Calculated properties

Within HSE06 hybrid DFT, MgCdZn₂O₄ (P2/m) is found to have a calculated maximum bandgap in the neighbourhood of the Fermi energy of 2.269 eV and a calculated electronic gap between occupied and empty levels of 2.269 eV.
Within r2SCAN meta-GGA, Ca₆AuIn₂ (P4₂/mnm) is found to have an occupation n_5d per Au atom of 9.9, a centroid of the occupied Au 5d PDOS (EF = 0) of -4.92 eV, an occupation n_5s per In atom of 1.6, a centroid of the occupied In 5s PDOS (EF = 0) of -5.35 eV, an occupation n_5p per In atom of 3.8 and a centroid of the occupied In 5p PDOS (EF = 0) of -1.28 eV.
Mn₂₁Ga₂C₆ (C2) was studied in r2SCAN meta-GGA, where its calculated band gap equals 0.00 eV.
Within r2SCAN meta-GGA, Ni₁₄GaSn (P4/mmm) is found to have a total spin moment (SOC included) of 7.64 μB per formula unit.
Within GGA-PBEsol, WMo₂ (Fd-3m) (lattice parameters set to WCr₂ values) (remark: without LO-TO splitting) is found to have a top zone-centre optical mode of 554 1/cm.
CuBS₂ (I-42d) was studied in r2SCAN meta-GGA, where its average on-site force constant of Cu equals 88 N/m, its average on-site force constant of B equals 214 N/m and its average on-site force constant of S equals 234 N/m.
The (112) surface of BaPtSi₃ (I4mm) was studied in r2SCAN meta-GGA, where its surface formation energy equals 0.85 J/m2.
Within r2SCAN+rVV10, Cs2PbCl4 (I4/mmm) is found to have an effective mass of electrons of 0.40 m_0.
YZr₂Cu₆ (P6/mmm) was studied in r2SCAN meta-GGA, where its average imaginary part of the interband relative permittivity (800–2500 nm) equals 52.
Within HSE06 hybrid DFT, Eu7Cl2F12 (P-6) is found to have a calculated minimum vertical gap between the valence and conduction bands of 2.99 eV.
Nb₂P (Pmma) was studied in r2SCAN meta-GGA, where its atomic volume equals 16.0 Å3/atom. In the lab, it shows a volume of 15.89 Å³/atom (diffraction).
Within r2SCAN meta-GGA, FeIr (I41/amd) is found to have a density of states at the Fermi energy of 0.69 per eV per atom.
Within r2SCAN meta-GGA, SrAu₆In₂Al₂ (C2/m) is found to have an occupation n_3p per Al atom of 2.4 and a centroid of the occupied Al 3p PDOS (EF = 0) of -3.68 eV.
BaCa₂NP (P4/mmm) was studied in PET-OMAD-S (machine-learned potential), where its atomic volume equals 24.0 Å3/atom.
C10H12F6NO2P (P-1) was studied in r2SCAN+rVV10, where its occupation n_2p per C atom equals 2.8, its VBM-referenced center of mass of the occupied C 2p partial DOS equals -5.38 eV, its occupation n_1s per H atom equals 0.6, its VBM-referenced center of mass of the occupied H 1s partial DOS equals -6.33 eV, its occupation n_3p per P atom equals 0.8 and its VBM-referenced center of mass of the occupied P 3p partial DOS equals -8.41 eV.
Mn₅Fe (C2/m) was studied in r2SCAN meta-GGA, where its formation energy per atom equals 0.02 eV atom⁻¹.